1. intermetallic Ti4MnPd3 (P4/mmm, no. 123): r2SCAN (remark: the magnetic order is undecided) max. atomic moment 0.86 μB, spontaneous magnetization 0.00 T, absolute DOS spin polarization at E_F 0.00 %, lowest energy among non-FM spin configurations, referenced to FM -1 meV per magnetic atom
2. Fe2Ti2O7 (iron titanium oxide) (Cm, no. 8): r²SCAN+U max. atomic moment 3.70 μB, spontaneous magnetization 0.00 T, lowest energy among non-FM spin configurations, referenced to FM -222 meV per magnetic atom
3. Ca8Mn15SiBP15 (P1): r2SCAN max. atomic moment 3.87 μB, spontaneous magnetization 0.08 T, lowest energy among non-FM spin configurations, referenced to FM -377 meV per magnetic atom
4. Mo2SiO6 (P21): r2SCAN max. atomic moment 0.23 μB, spontaneous magnetization 0.00 T, absolute DOS spin polarization at E_F 3 %
5. Cu3ScO6 (copper scandium oxide) (Cmmm, no. 65): r²SCAN+U max. atomic moment 0.94 μB, spontaneous magnetization 0.00 T, lowest energy among non-FM spin configurations, referenced to FM -46 meV per magnetic atom
6. CoIr2Te4 (cobalt iridium telluride) (Fd-3m, no. 227): HSE06 (remark: the magnetic order is undecided) max. atomic moment 2.49 μB, spontaneous magnetization 0.00 T, lowest energy among non-FM spin configurations, referenced to FM -57 meV per magnetic atom
7. FeGeVO5 (C2/c, no. 15): r²SCAN+U max. atomic moment 3.98 μB, spontaneous magnetization 0.37 T, lowest energy among non-FM spin configurations, referenced to FM -92 meV per magnetic atom
8. NiO (P63/mmc): r2SCAN max. atomic moment 1.57 μB, spontaneous magnetization 0.00 T, lowest energy among non-FM spin configurations, referenced to FM -156 meV per magnetic atom; vs observed: NiO (Fm-3m): ordered moment = 2 μB (for Ni, bulk)
9. intermetallic W8MnAl (P4/m, no. 83): r2SCAN max. atomic moment 3.34 μB, spontaneous magnetization 0.24 T, absolute DOS spin polarization at E_F 39 %, lowest energy among non-FM spin configurations, referenced to FM 21 meV per magnetic atom
10. cobalt pyrovanadate (C2/c, no. 15): r²SCAN+U max. atomic moment 2.53 μB, spontaneous magnetization 0.00 T, lowest energy among non-FM spin configurations, referenced to FM -4 meV per magnetic atom
11. ordered Hf0.25Ti0.75FeSb (P-43m, no. 215): r2SCAN max. atomic moment 1.94 μB, spontaneous magnetization 0.21 T, absolute DOS spin polarization at E_F 93 %
12. Sr16Sc7ZrW8O48 (P1, no. 1): r²SCAN+U (remark: the magnetic order is undecided) max. atomic moment 0.87 μB, spontaneous magnetization 0.06 T, lowest energy among non-FM spin configurations, referenced to FM -3 meV per magnetic atom
13. La2TiAu4O2 (lanthanum titanium gold oxide) (Cmce, no. 64): r2SCAN max. atomic moment 1.01 μB, spontaneous magnetization 0.00 T, absolute DOS spin polarization at E_F 0.00 %, lowest energy among non-FM spin configurations, referenced to FM -28 meV per magnetic atom
14. Gd2CdSe4 (Fd-3m): r2SCAN max. atomic moment 6.98 μB, spontaneous magnetization 0.00 T, lowest energy among non-FM spin configurations, referenced to FM -2 meV per magnetic atom
15. MnIrSi (Pnma): r2SCAN max. atomic moment 3.86 μB, spontaneous magnetization 0.00 T, absolute DOS spin polarization at E_F 0.00 %, lowest energy among non-FM spin configurations, referenced to FM -25 meV per magnetic atom; vs observed: ordered moment = 3.8 μB (for Mn, non-collinear cycloidal magnetic structure, neutron scattering)
16. Sc2V2O7 (scandium vanadium oxide) (Fd-3m, no. 227): r²SCAN+U max. atomic moment 0.82 μB, spontaneous magnetization 0.20 T, lowest energy among non-FM spin configurations, referenced to FM 5 meV per magnetic atom
17. intermetallic Li2CoNiAl4 (P4/mmm, no. 123): PBEsol max. atomic moment 0.35 μB, spontaneous magnetization 0.00 T, absolute DOS spin polarization at E_F 0.00 %, lowest energy among non-FM spin configurations, referenced to FM -5 meV per magnetic atom
18. Fe9F31 (P-3m1): r²SCAN+U max. atomic moment 4.10 μB, spontaneous magnetization 0.00 T, lowest energy among non-FM spin configurations, referenced to FM -166 meV per magnetic atom
19. ferberite (iron tungstate): r²SCAN+U+rVV10 max. atomic moment 3.44 μB, spontaneous magnetization 0.00 T, lowest energy among non-FM spin configurations, referenced to FM -6 meV per magnetic atom; vs observed: ordered moment = 4.75 μB (for Fe, 30 K, neutron powder diffraction)
20. MnRu2Se5 (Cmc21): r²SCAN+rVV10 max. atomic moment 4.15 μB, spontaneous magnetization 0.00 T, absolute DOS spin polarization at E_F 0.00 %, lowest energy among non-FM spin configurations, referenced to FM -217 meV per magnetic atom
21. intermetallic NiPt8 (I4/mmm, no. 139): r2SCAN max. atomic moment 1.27 μB, spontaneous magnetization 0.25 T, absolute DOS spin polarization at E_F 13 %, lowest energy among non-FM spin configurations, referenced to FM 15 meV per magnetic atom
22. intermetallic U3Ni3Sn4 (I-43d, no. 220): r2SCAN max. atomic moment 2.16 μB, spontaneous magnetization 0.00 T, absolute DOS spin polarization at E_F 0.00 %, lowest energy among non-FM spin configurations, referenced to FM -84 meV per magnetic atom
23. FeAl5 (I4/mcm): r2SCAN max. atomic moment 1.28 μB, spontaneous magnetization 0.00 T, absolute DOS spin polarization at E_F 0.00 %, lowest energy among non-FM spin configurations, referenced to FM -8 meV per magnetic atom
24. intermetallic MnAu2Sn3 (P3m1, no. 156): r2SCAN max. atomic moment 4.27 μB, spontaneous magnetization 0.34 T, absolute DOS spin polarization at E_F 15 %